Computed values

alpha-quartz BeF2 in P3_121 / PET-OMAD-S (machine-learned potential) / minimum optical phonon frequency ω_min at the Γ point (imaginary modes negative) 86.63 cm^-1 / orientation-averaged linear thermal expansion coefficient α_L(300 K) 24.09 ppm/K / α_⊥c(300 K) 21.84 ppm/K / linear expansion coefficient α_∥c at 300 K 28.58 ppm/K / mode-averaged Grüneisen parameter at T = 300 K 0.569 / constant-pressure heat capacity at 300 K 51.27 J/(mol K); vs observed: heat capacity = 51.81 J/(mol K) (298.15 K, evaluated compilation); BeF2 (amorphous): linear thermal expansion coefficient = 6.8 10⁻⁶/K, linear thermal expansion coefficient = 6.8 10⁻⁶/K (300 to 500 K, glass, below Tg), linear thermal expansion coefficient = 7.5 10⁻⁶/K (298 K)
orthorhombic K2Te3 in Pnma / self-consistent phonons (a learned potential corrected by r2SCAN+rVV10, on DFT's structure as the potential relaxed it when warm) / onset temperature of phonon stability (SCPH, ML potential corrected to r²SCAN) 0.0 K / static ω of the softest cell-doubling phonon (T = 300 K, SCPH, r²SCAN-corrected ML potential) 14 cm^-1 / static SCPH frequency of the lowest zone-center optical mode at 300 K using an r2SCAN-corrected MLIP 29 cm^-1 / minimum static SCPH frequency in the supercell at 300 K with a machine-learned potential corrected to r2SCAN 14 cm^-1 / vibrational entropy at 300 K from SCPH with an r2SCAN-corrected machine-learning potential 245.5 J/(mol K) / SCPH lattice vibrational free energy at 300 K (r2SCAN-corrected machine-learned force field) -74.2 meV per atom
tetragonal LiMgHg2 in P4/mmm / r2SCAN, harmonic / high-to-low edge ratio of the lowest-lying vibrational band gap at the r2SCAN level (1 if no gap opens) 2.1 / vibrational zero-point energy at the r²SCAN level 26.5 meV per atom / r²SCAN-calculated S_vib at 298 K 171.6 J/(mol K)
cubic ErGa3 in Pm-3m / PBEsol, quasi-harmonic to first order, at constant pressure, with the electrons' part, if any / constant-pressure heat capacity at 300 K calculated with PBEsol 100.8 J/(mol K)
tetragonal Li2SrAs2 in I4/mmm / PBEsol, harmonic, at constant volume / harmonic lattice specific heat at 298 K computed with the PBEsol functional 112.0 J/(mol K)
hexagonal La2O2S / PET-OMAD-S (machine-learned potential) / orientation-averaged linear thermal expansion coefficient α_L(300 K) 7.412 ppm/K / mode-averaged Grüneisen parameter at T = 300 K 1.042 / constant-pressure heat capacity at 300 K 114.00 J/(mol K) / S_298.15 147.85 J/(mol K); vs observed: linear thermal expansion coefficient = 3 10⁻⁶/K (hexagonal, single crystal, in the basal plane)
Ba2MoWO8 in I-4 / PBEsol / average ε_∞ 3.627 / orientation-averaged linear thermal expansion coefficient α_L(300 K) 12.20 ppm/K / mode-averaged Grüneisen parameter at T = 300 K 1.168 / constant-pressure heat capacity at 300 K 236.4 J/(mol K) / S_298.15 307.1 J/(mol K) / orientationally averaged refractive index in the long-wavelength limit 1.904
tetragonal ZrTi2Mo2 in I4/mmm / a learned potential, harmonic, at constant volume, on a structure that the potential relaxed and DFT didn't / harmonic heat capacity at 298 K by a learned potential 118.5 J/(mol K)
tetragonal Ti4N5 in I4/m / a learned potential, harmonic, at constant volume, on a structure that the potential relaxed and DFT didn't / harmonic heat capacity at 298 K by a learned potential 160.2 J/(mol K)
half-Heusler NbCoSb / PET-OMAD-S (machine-learned potential) / minimum optical phonon frequency ω_min at the Γ point (imaginary modes negative) 192.3 cm^-1 / orientation-averaged linear thermal expansion coefficient α_L(300 K) 11.60 ppm/K / mode-averaged Grüneisen parameter at T = 300 K 2.341 / constant-pressure heat capacity at 300 K 72.72 J/(mol K) / S_298.15 103.50 J/(mol K)
ScCuGe in P-62m / PBEsol, harmonic / ω_upper/ω_lower for the first phonon band gap (PBEsol, 1 if none) 1 / zero-point vibrational energy calculated with PBEsol 33.8 meV per atom / vibrational entropy at 298 K (PBEsol) 92.1 J/(mol K) / harmonic lattice specific heat at 298 K computed with the PBEsol functional 69.9 J/(mol K)
CoOs3Al4 in Im-3m / PBEsol / orientation-averaged linear thermal expansion coefficient α_L(300 K) 7.570 ppm/K / mode-averaged Grüneisen parameter at T = 300 K 1.874 / constant-pressure heat capacity at 300 K 182.80 J/(mol K) / S_298.15 212.72 J/(mol K)
rhombohedral Y2Zn17 in R-3m / PBEsol, quasi-harmonic to first order, at constant pressure, with the electrons' part, if any / constant-pressure heat capacity at 300 K calculated with PBEsol 473 J/(mol K)
BaAgTeF in P4/nmm / PBEsol / minimum optical phonon frequency ω_min at the Γ point (imaginary modes negative) 34.39 cm^-1 / orientation-averaged linear thermal expansion coefficient α_L(300 K) 20.60 ppm/K / mode-averaged Grüneisen parameter at T = 300 K 1.730 / constant-pressure heat capacity at 300 K 99.56 J/(mol K) / S_298.15 174.00 J/(mol K)
orthorhombic LaTe3 in Cmcm / PBEsol with the coupling to phonons / Sommerfeld coefficient 3.19 mJ/(mol K²); vs observed: Sommerfeld coefficient = 1.1 mJ/(mol K²) (with the Fermi surface partly gapped by charge-density waves, from 1.9 to 3.7 K, from the heat capacity, on a single crystal)
ferroelectric LiNbO3 in R3c, at p = 16 GPa / PBEsol / minimum optical phonon frequency ω_min at the Γ point (imaginary modes negative) 181.1 cm^-1 / orientation-averaged linear thermal expansion coefficient α_L(300 K) 6.330 ppm/K / mode-averaged Grüneisen parameter at T = 300 K 1.092 / constant-pressure heat capacity at 300 K 89.00 J/(mol K) / S_298.15 75.20 J/(mol K); vs observed: LiNbO3 (R3c) at ambient pressure: linear thermal expansion coefficient = 11.1 10⁻⁶/K (polycrystal, 293 K), heat capacity = 94.5 J/(mol K) (300 K); LiNbO3 (hexagonal, R3c) at ambient pressure: standard entropy = 85.4 J/(mol K) (298 K)
tetragonal CaMgS2 in P4/mmm / PBEsol / orientation-averaged linear thermal expansion coefficient α_L(300 K) 18.19 ppm/K / mode-averaged Grüneisen parameter at T = 300 K 1.966 / constant-pressure heat capacity at 300 K 94.60 J/(mol K) / S_298.15 114.36 J/(mol K)
tetragonal Ti2W5Tc in P4/mmm / a learned potential, harmonic, on a structure that the potential relaxed and DFT didn't / MLIP ratio of the top to the bottom of the first phonon gap (1 if gapless) 1 / ZPE (MLIP) 34.0 meV per atom / vibrational entropy at 298 K by a learned potential 242.4 J/(mol K)
CsCl-type LaTl / PBEsol / orientation-averaged linear thermal expansion coefficient α_L(300 K) 13.38 ppm/K / mode-averaged Grüneisen parameter at T = 300 K 1.569 / constant-pressure heat capacity at 300 K 51.42 J/(mol K) / S_298.15 110.90 J/(mol K)
orthorhombic YbNiIn4 in Cmcm, element: Ni / a learned potential, harmonic, at constant volume, on a structure that the potential relaxed and DFT didn't / harmonic heat capacity at 298 K by a learned potential 145.8 J/(mol K)
B1 CsBr / PBEsol / orientation-averaged linear thermal expansion coefficient α_L(300 K) 38.27 ppm/K / mode-averaged Grüneisen parameter at T = 300 K 1.642 / constant-pressure heat capacity at 300 K 52.34 J/(mol K) / S_298.15 116.94 J/(mol K); vs observed: CsBr (CsCl structure, Pm-3m): Grüneisen parameter = 2 (high-temperature limit); CsBr (Pm-3m): heat capacity = 51.8 J/(mol K) (298 K), standard entropy = 113 J/(mol K) (298 K); CsBr (cubic, Pm-3m): linear thermal expansion coefficient = 47 10⁻⁶/K (273 K)
cubic LiRh2Ge in Fm-3m / PBEsol, harmonic / ω_upper/ω_lower for the first phonon band gap (PBEsol, 1 if none) 1.07 / zero-point vibrational energy calculated with PBEsol 45.8 meV per atom / vibrational entropy at 298 K (PBEsol) 103.2 J/(mol K)
Cu3Au-type Pt3Sn, at p = 3 GPa / PBEsol / minimum optical phonon frequency ω_min at the Γ point (imaginary modes negative) 94.95 cm^-1 / orientation-averaged linear thermal expansion coefficient α_L(300 K) 10.49 ppm/K / mode-averaged Grüneisen parameter at T = 300 K 3.043 / constant-pressure heat capacity at 300 K 100.64 J/(mol K) / S_298.15 170.28 J/(mol K)
galena (PbS) in Fm-3m, at 1 GPa / PET-OMAD-S (machine-learned potential) / orientation-averaged linear thermal expansion coefficient α_L(300 K) 19.81 ppm/K / mode-averaged Grüneisen parameter at T = 300 K 2.129 / constant-pressure heat capacity at 300 K 50.18 J/(mol K) / S_298.15 90.04 J/(mol K); vs observed: PbS (Fm-3m) at ambient pressure: Grüneisen parameter = 1.98 (polycrystal, 320 K), heat capacity = 49.5 J/(mol K) (298.15 K, evaluated compilation), standard entropy = 91.2 J/(mol K) (298.15 K, evaluated compilation); PbS (cubic, Fm-3m) at ambient pressure: linear thermal expansion coefficient = 19 10⁻⁶/K (single crystal)
Heusler Pd2ZrIn / r2SCAN, harmonic / high-to-low edge ratio of the lowest-lying vibrational band gap at the r2SCAN level (1 if no gap opens) 1 / vibrational zero-point energy at the r²SCAN level 21.0 meV per atom / r²SCAN-calculated S_vib at 298 K 172.4 J/(mol K)
Ga3Si5P2 in R-3m / PBEsol, quasi-harmonic to first order, at constant pressure, with the electrons' part, if any / constant-pressure heat capacity at 300 K calculated with PBEsol 212 J/(mol K)
rhombohedral Rb2K2CdP2 in R-3m / r2SCAN+rVV10, harmonic / r²SCAN-calculated S_vib at 298 K 318.5 J/(mol K) / lowest phonon frequency at cell-doubling wave vectors from r2SCAN (negative values denote imaginary modes) 26 cm^-1 / highest q = 0 phonon frequency from the analytic part of the r2SCAN dynamical matrix 346 cm^-1 / r²SCAN mean phonon frequency 114 cm^-1 / vibrational zero-point energy at the r²SCAN level 21.3 meV per atom / high-to-low edge ratio of the lowest-lying vibrational band gap at the r2SCAN level (1 if no gap opens) 1.72
tetragonal TaAs in I4_1md / PET-OMAD-S (machine-learned potential) / minimum optical phonon frequency ω_min at the Γ point (imaginary modes negative) 121.1 cm^-1 / orientation-averaged linear thermal expansion coefficient α_L(300 K) 6.690 ppm/K / mode-averaged Grüneisen parameter at T = 300 K 1.573 / constant-pressure heat capacity at 300 K 46.86 J/(mol K) / S_298.15 61.62 J/(mol K)
cubic Th3Pt3Sb4 in I-43d, element: Sb / r2SCAN, harmonic, at constant volume / harmonic phonon specific heat C_ph at 298 K using the r2SCAN functional 243 J/(mol K)
monoclinic NaLuO2 in C2/m / a learned potential, harmonic, on a structure that the potential relaxed and DFT didn't / MLIP ratio of the top to the bottom of the first phonon gap (1 if gapless) 1.03 / ZPE (MLIP) 54.5 meV per atom / vibrational entropy at 298 K by a learned potential 89.2 J/(mol K)
rhombohedral WSeS in R3m / r2SCAN+D4, harmonic / high-to-low edge ratio of the lowest-lying vibrational band gap at the r2SCAN level (1 if no gap opens) 1.27 / vibrational zero-point energy at the r²SCAN level 43.8 meV per atom / r²SCAN-calculated S_vib at 298 K 79.2 J/(mol K) / harmonic phonon specific heat C_ph at 298 K using the r2SCAN functional 66.3 J/(mol K)
Na2CdGeO4 in I-42m / a learned potential, harmonic, on a structure that the potential relaxed and DFT didn't / MLIP ratio of the top to the bottom of the first phonon gap (1 if gapless) 1.35 / ZPE (MLIP) 62.4 meV per atom / vibrational entropy at 298 K by a learned potential 175.2 J/(mol K)